CuFe(CN)3 (space group P-1) by r²SCAN => maximum on-site magnetic moment 3.20 Bohr magnetons, μ0M 0.00 T, energetic preference for ferromagnetism over the lowest-lying alternative ordering -10 meV per magnetic atom
Ti2Ag (space group I4/mmm), +1.5% biaxial strain in the (001) plane by PBEsol => resistivity–mean free path product in the basal plane 18.13 10⁻¹⁶ Ω m², ρ0λ along c 10.60 10⁻¹⁶ Ω m², ΔE vs. the undeformed cell 1.034 meV/atom, mean in-plane stress σ∥ (positive = tensile) 1.098 GPa
layered LiCoO2 (space group R-3m), -1% biaxial strain in the (10-10) plane by PBEsol => lowest zone-center optical phonon frequency (negative if imaginary) 247.4 cm^-1, mean phonon thermal conductivity κph at a temperature of 300 K 30.75 W/m·K, phonon thermal conductivity κph in the plane normal to c at room temperature 42.19 W/m·K, lattice thermal conductivity (κxx + κyy + κzz)/3 at room temperature with one isotope per element 31.36 W/m·K; vs lab value: unstrained LiCoO2 (R-3m): thermal conductivity = 4 W/(m K) (polycrystal, 280 K, steady-state)
Ga3As2Sb (space group C2) by PW91 => calculated lowest direct band-gap energy E_dir 0.253 eV
CoBC4N4 (space group P42/mmc) by r²SCAN => calculated direct band gap 1.48 eV
KVO3·H2O (space group Pnma) by r²SCAN => E_f -1.97 eV atom⁻¹
titanium tantalum antimonide (Ti3Ta2Sb) (space group P-3m1) by r²SCAN => density 9.74 g/cm^3, cohesive energy of the solid 5.61 eV atom⁻¹, DOS at EF 0.485 per eV per atom
sulvanite-type copper vanadium selenide by r²SCAN => me* 2.03 m₀
MoO3 (space group P4/nmm) by PBEsol (remark: doubtful) => Hill shear modulus 78.88 GPa, polycrystalline Young's modulus (Hill) 196.5 GPa, elastic constant C11 304.9 GPa, elastic constant C12 170.2 GPa, elastic constant C13 69.78 GPa, elastic constant C33 118.6 GPa
MnCuSb (copper manganese antimonide) (space group P4/nmm) by PBE => density 7.57 g/cm^3, ΔE vs. competing phases 114 meV/atom, cohesive energy of the solid 3.26 eV atom⁻¹, DOS at EF 0.34 per eV per atom
TiNbRu2 intermetallic (space group Fm-3m) by linear response in PBEsol => λ 1.44
nickel iron fluoride (NiFe2F8) (space group C2/m) by r²SCAN+U => density 3.92 g/cm^3, ΔE vs. competing phases 81 meV/atom
MnUNSe (space group P4/nmm) by r²SCAN+rVV10 => density 9.63 g/cm^3, cohesive energy of the solid 5.48 eV atom⁻¹
AgHgSI (space group Pna21) by r²SCAN+rVV10 => electron effective mass for density of states calculations 0.31 m₀, effective electron mass mn* in the direction of lowest mass 0.23 m₀, m*e along the heaviest axis 0.37 m₀, interband spacing to the next-higher band at the electron band edge 1.15 eV, m*_DOS,h 3.37 m₀, hole effective mass in the lightest direction 0.88 m₀
NaNCO (space group R3m) by PET-OMAD-S (machine-learned potential) => atomic volume 14.3 Å^3/atom; vs lab value: volume = 13.93 Å³/atom (diffraction)
SnO2 (stannic oxide) (space group Cm) by HSE06 => calculated direct band gap 2.45 eV, density 6.29 g/cm^3, ΔE vs. competing phases 243 meV/atom; vs lab value: SnO2 (rutile, P42/mnm): band gap = 3.7 eV (0 K), density = 6.85 g/cm³
InAlPAs (space group P3m1), ε_biax = +1.2% in the (0001) plane by HSE06@PBE => calculated energy gap 1.87 eV
BiTaNF5 (space group P21/m) by r²SCAN => E_f -2.51 eV atom⁻¹
Ti2RuMo (space group P4/mmm) by r²SCAN => DOS within ~0.2 eV of EF 0.771 states/eV per atom, average electron speed at the Fermi level 4.976 10⁵ m/s, Hill shear modulus 79.40 GPa, polycrystalline Young's modulus (Hill) 210.8 GPa, elastic constant C11 334.1 GPa, elastic constant C12 156.2 GPa
MnTiO3 (space group R3c), -0.75% biaxial strain in the (0001) plane by rigid-ion Morse (force field) => atomic volume 10.7 Å^3/atom; vs lab value: unstrained MnTiO3 (R-3): volume = 10.89 Å³/atom (diffraction)
layered lithium iron(III) oxide by r²SCAN => density 4.35 g/cm^3, ΔE vs. competing phases 54 meV/atom, cohesive energy of the solid 4.85 eV atom⁻¹; vs lab value: LiFeO2 (cubic, Fm-3m): density = 4.368 g/cm³ (single crystal)
Mo3Ag intermetallic (space group Pm-3n) by r²SCAN (remark: without LO-TO splitting) => highest Γ-point phonon frequency 229 cm^-1
half-Heusler TiRhSb(111) surface (space group F-43m) by r²SCAN+rVV10 (remark: may be polar) => surface energy γ 2.05 J/m^2
ZnGaON (space group P3m1) by HSE06 => calculated direct band gap 2.67 eV
sofiite (Zn2(SeO3)Cl2) by r²SCAN => ion-clamped dielectric constant 3.13
lithium silver oxide (LiAgO2) (space group P42/mmc) by r²SCAN => ΔE vs. competing phases -8 meV/atom
thallium copper iron oxide (Tl4Cu2Fe4O9) (space group C2) by r²SCAN => maximum on-site magnetic moment 3.53 Bohr magnetons, μ0M 0.00 T, energetic preference for ferromagnetism over the lowest-lying alternative ordering -386.9 meV per magnetic atom
potassium palladium hydride (K2PdH3) (space group Immm) by r²SCAN => density 3.07 g/cm^3, ΔE vs. competing phases 45 meV/atom, cohesive energy of the solid 2.43 eV atom⁻¹, DOS at EF 0.14 per eV per atom
samarium technetium germanide (SmTc2Ge2) (space group I4/mmm) by r²SCAN => atomic volume 18.5 Å^3/atom
zirconium titanium nitride (Zr2TiN) (space group P63/mmc), in the unit cell of Zr2InN by r²SCAN => calculated energy gap 0.00 eV
CaB3C4N (space group Pmm2), carriers: electrons by a calculation of masses (PBEsol's bands fitted to HSE06's, without spin-orbit coupling) => minimum vertical separation between the two lowest conduction bands near the CBM (HSE06) 1.29 eV
K3W2Cl9 (space group R3) by r²SCAN => magnetic moment per atom 0.00 Bohr magnetons per atom